Simulation summary

Task: estimate the DFT-r2SCAN result for NiPdZnIn (F-43m).
Answer: wavelength (dip in reflectance) 620 nm and reflectance (dip in reflectance) 43 %

Task: estimate the r2SCAN+rVV10 result for CuZn(110) on AlN(10−10) (wurtzite structure) (remark: this method failed its lab check).
Answer: work of separation 1.79 J/m², work of adhesion (at most twice the metal's surface energy) 1.79 J/m² and contact angle 84 degrees

Task: estimate the DFT-HSE06 result for a Sr dopant on an Ag site (SrAg) in chalcopyrite AgAlS2 (remark: further charges may be stable).
Answer: transition level above valence band (+1/0) 3.10 eV and transition level below conduction band (+1/0) 0.06 eV

Q: What does DFT-r2SCAN give for CaMgAu2 (P4/mmm)?
A: The nearest neighbours (Mg–Au) is 2.86 Å and the nearest neighbours (Ca–Au) is 3.13 Å.

Q: What does DFT-PBEsol give for LaCaPtAl (R3m)?
A: The computed band gap is 0.00 eV.

Q: What does DFT (LDA) give for NaAlSe2 (C2/c) ((001) plane strained biaxially by +0.8%) (remark: doubtful: it relaxed to a cell whose proportions differ from the given one's by over 8%)?
A: The volume is 23.4 Å³ per atom.

Task: estimate the r2SCAN with spin–orbit coupling result for beta-PbO2 (remark: The undoped crystal's own electrons and holes change the coefficient by 10 μV/K or more up to 10²⁰ per cm³ at 300 K, up to 10²¹ at 600 K and up to 10²¹ at 900 K, and the second set's often at heavier doping and lower temperature too. Those values, of which some even have their sign reversed, hang on the overlap, and on giving electrons and holes the same relaxation time. r2SCAN can close a real gap).
Answer: undoped conductivity over relaxation time (300 K) 9.4 ×10¹⁸ per Ω m s, undoped conductivity over relaxation time (600 K) 16 ×10¹⁸ per Ω m s and undoped conductivity over relaxation time (900 K) 21 ×10¹⁸ per Ω m s

Q: What does DFT-r2SCAN give for LaBiCu2O2Te2 (P4mm)?
A: The energy of formation is -1.33 eV per atom.

Q: What does DFT-r2SCAN give for the TiTa2C3 (001) surface (Immm) (outermost layer half a layer of TiC, subsurface TaC)?
A: The work function is 3.61 eV.

Q: What does DFT-r2SCAN give for Sc3RuAg2 (P4/mmm)?
A: The nearest neighbours (Sc–Ru) is 2.77 Å and the nearest neighbours (Sc–Ag) is 2.95 Å.

Task: estimate the HSE06+D3 result for CH6BF4N3 (R3m).
Answer: volume 9.0 Å³ per atom
Experiment gives it a volume of 9.73 Å³/atom (diffraction).

Task: estimate the SCAN result for IrPtSn4 (P4/mmm).
Answer: density of states within about 0.2 eV of the Fermi level 0.233 states/eV per atom

Q: What does r2SCAN+rVV10 give for C9H19O5P (P-1)?
A: The field gradient Vzz (P) is 3.84 ×10²¹ V/m² and the field gradient's asymmetry (P) is 0.10.

Task: estimate the r2SCAN+U+rVV10 result for Na2MoBr6 (R-3).
Answer: electron density of states mass 0.90 m_e, effective density of conduction states at 300 K 2.1e+19 per cm³, distance to the next conduction band of its spin 2.57 eV, distance to the conduction bottom of the other spin 1.57 eV, hole mass 2.4 m_e and hole density of states mass 4.6 m_e

Task: estimate the r2SCAN+U result for YNiF5 (C2/c).
Answer: elastic constant (C44) 39.2 GPa, elastic constant (C55) 69.3 GPa, elastic constant (C66) 22.2 GPa, elastic constant (C15) 68.9 GPa, elastic constant (C25) -22.6 GPa and elastic constant (C35) -21.4 GPa

Task: estimate the DFT-HSE06 result for Ba4OSe2S (Imma).
Answer: computed least direct gap 2.59 eV and computed band gap with spin-orbit coupling 2.52 eV

Task: estimate the DFT (LDA) result for RhB (P6_3/mmc).
Answer: energy of formation -0.39 eV per atom

Q: What does PET-OMat-S (machine-learned potential) give for AlAg2Cu5 (C2/m)?
A: The shear modulus (Hill average) is 32.45 GPa, the Young's modulus (Hill average) is 89.32 GPa, the Poisson's ratio (Hill average) is 0.376, the longitudinal speed of sound in a polycrystal is 4.381 km/s, the transverse speed of sound in a polycrystal is 1.952 km/s and the elastic Debye temperature is 274.3 K.

Task: estimate the DFT-r2SCAN result for CaLa2Ni6Pt3 (R-3m).
Answer: states at the Fermi level per eV per atom of its element (Ca 3d) 0.16, states at the Fermi level per eV per atom of its element (La 5d) 0.27, states at the Fermi level per eV per atom of its element (La 4f) 0.033, states at the Fermi level per eV per atom of its element (Ni 3d) 0.60 and states at the Fermi level per eV per atom of its element (Pt 5d) 0.27

Q: What does DFT-r2SCAN give for ZrTiNi2Sn2 (Pm)?
A: The elastic constant (C46) is -0.2 GPa.

Task: estimate the DFT-r2SCAN result for ZnIrAsO6 (P-31c) (300 K).
Answer: frequency below which heat is carried (50%) 66 cm-1 and frequency below which heat is carried (90%) 168 cm-1

Q: What does r2SCAN+rVV10 give for Cs2AmCl6 (I4/mmm)?
A: The energy above hull is 0.0 meV/atom, the cohesive energy is 3.56 eV/atom, the density is 4.20 g/cm³ and the formation energy with spin-orbit coupling is -2.254 eV/atom.

Q: What does r2SCAN+rVV10 and r2SCAN give for Li2SnSe3 (Cc)?
A: The largest shear thickness coupling k2 is 2.6 %, the largest clamped film e31f is 0.22 C/m² and the largest harvesting figure is 0.77 GPa.

Q: What does r2SCAN+rVV10 give for RbPaTe2Cl (P21/m)?
A: The field gradient Vzz (Rb) is -1.84 ×10²¹ V/m², the field gradient's asymmetry (Rb) is 0.56, the quadrupole coupling size (Rb) is 5.94 MHz, the highest NQR line (Rb) is 3.12 MHz, the field gradient Vzz (Cl) is 3.05 ×10²¹ V/m² and the field gradient's asymmetry (Cl) is 0.08.